DFT results

We ran HSE06+SOC on p-type carriers in cobalt diarsenide (P2₁/c, no. 14) and found that its peak relaxation-time-normalized power factor at room temperature is 12 ×10¹⁰ W/(m K² s), its peak relaxation-time-normalized power factor at 600 K is 40 ×10¹⁰ W/(m K² s) and its peak relaxation-time-normalized power factor at 900 K is 71 ×10¹⁰ W/(m K² s). We ran r²SCAN+SOC on C₉H₈N₄O₂S (P1̄, no. 2) and found that its hole-band spin splitting is 0.00 meV, its spin-splitting parameter α of the valence band is 0.00 eV Å, its conduction-band spin splitting is 0.00 meV and its conduction-band spin-splitting constant α is 0.00 eV Å. When P42/mnm FeGa3(001) on F-43m InP(100) is calculated with r²SCAN+rVV10 with HSE06 band edges, the valence band offset ΔE_v (positive if lower in the substrate) is 0.0568 eV and the conduction band offset ΔE_c (positive if lower in the substrate) is -0.404 eV. We ran DFT-r2SCAN on the (20-21) surface of YPd2Al3 (P6/mmm) and found that its surface formation energy is 1.61 J m-2. We ran DFT-HSE06 on LuNiC2 (Amm2) and found that its lattice parameter a is 3.470 Å, its b-axis length is 4.445 Å and its c-axis lattice parameter is 5.949 Å. In experiments on it, a = 3.45, b = 4.479, c = 5.986 Å (295 K, powder X-ray diffraction, on the paper's own axes). When RbK₂UCl₆ (R3, no. 146) is calculated with DFT-HSE06, the maximum absolute local magnetic moment on U (atomic-sphere integration) is 2.73 Bohr magnetons. When Y2CoRuSi2 (P-4m2) is calculated with DFT-r2SCAN, the Curie–Weiss temperature is -9.9 K. We ran DFT-r2SCAN on Mn2RhSi (F-43m) and found that its ⟨V_Bader⟩(Mn) is 10.8 Å3, its ⟨V_Bader⟩(Rh) is 17.1 Å3 and its ⟨V_Bader⟩(Si) is 13.9 Å3. When W₁₀Si₃B₃ (Fmm2, no. 42) is calculated with DFT-r2SCAN, the intensity reflection coefficient at 450 nm is 51 %, the intensity reflection coefficient at 550 nm is 62 %, the intensity reflection coefficient at 633 nm is 70 % and the intensity reflection coefficient at 650 nm is 70 %. We ran DFT-r2SCAN on SrRh₂P₄ (I4/mmm, no. 139) and found that its interband imaginary permittivity ε″ at 3 eV is 8.0 and its interband imaginary permittivity ε″ at 5 eV is 8.1. We ran DFT-HSE06 on SrHgBe2F8 (C2/m) and found that its calculated minimum direct band gap is 5.87 eV, its calculated band gap with SOC is 5.48 eV and its calculated E_g^dir (with SOC) is 5.72 eV. We ran DFT-r2SCAN on AgNi₂VSe₄ (P4̄2m, no. 111) and found that its maximum sphere-projected spin moment is 0.76 Bohr magnetons. We ran rev-vdW-DF2 on magnesium metagermanate (P2₁/m, no. 11) and found that its enthalpy of formation is -2.29 eV/atom. When MgGeO3 (phase not stated) is measured, the formation enthalpy is -1208.3 kJ/mol (298 K). We ran DFT (LDA) on K₂OsO₂BrCl₃ (Fmm2, no. 42) (remark: doubtful) and found that its average electron effective mass is 4.28 m_e. When Cs₂Hg₂F₇ (P1̄, no. 2) is calculated with DFT-r2SCAN, the d_NN(Hg–F) is 2.04 Å and the d_NN(Cs–F) is 2.91 Å. When BaAuSe₃ (P2₁/m, no. 11) is calculated with r²SCAN+SOC (remark: The undoped crystal's own electrons and holes change the coefficient by 10 μV/K or more up to 10²¹ per cm³ at 300 K, up to 10²¹ at 600 K and up to 10²¹ at 900 K, and the second set's often at heavier doping and lower temperature too. Those values, of which some even have their sign reversed, hang on the overlap, and on giving electrons and holes the same relaxation time. r2SCAN can close a real gap. HSE06 gives these bands no gap), the thermopower S (undoped, best-conducting direction, 300 K) is 0 uV/K, the thermopower S (undoped, best-conducting direction, 600 K) is 1 uV/K, the thermopower S (undoped, best-conducting direction, 900 K) is 1 uV/K, the Seebeck coefficient S of the undoped material at room temperature along the axis of second-highest conductivity is 16 uV/K, the Seebeck coefficient S of the undoped material at 600 K along the axis of second-highest conductivity is 33 uV/K and the Seebeck coefficient S of the undoped material at 900 K along the axis of second-highest conductivity is 51 uV/K.